{"formula": "tetragonal WVSi4", "sg": "P4/mmm", "xc": "PBEsol", "elastic modulus C33 [GPa]": 492.9, "elastic modulus C44 [GPa]": 217.1, "isotropic Poisson ratio (VRH)": 0.171, "polycrystalline longitudinal elastic wave velocity vl [km/s]": 7.726, "polycrystalline transverse sound velocity [km/s]": 4.866, "Debye characteristic temperature from elastic data [K]": 678.9}
{"formula": "zinc-blende cadmium sulfide", "xc": "r²SCAN+rVV10", "atomic volume [A^3/atom]": 25.0, "experiment": "volume 24.81 Å³/atom (diffraction)"}
{"formula": "Sr2Bi", "sg": "I4/mmm", "case": "on the lattice of Ca2Bi", "xc": "revTPSS", "calculated electronic band gap [eV]": 0.00}
{"formula": "tetragonal Tl2MoSe4", "sg": "I-42m", "xc": "r2SCAN", "electron effective mass for density of states calculations [mₑ]": 1.88, "electron effective mass in the lightest direction [mₑ]": 0.75, "maximum directional electron effective mass [mₑ]": 4.55, "vertical energy gap from the conduction band edge to the next band up [eV]": 0.18, "hole density-of-states effective mass [mₑ]": 2.50, "hole effective mass in the lightest direction [mₑ]": 1.00}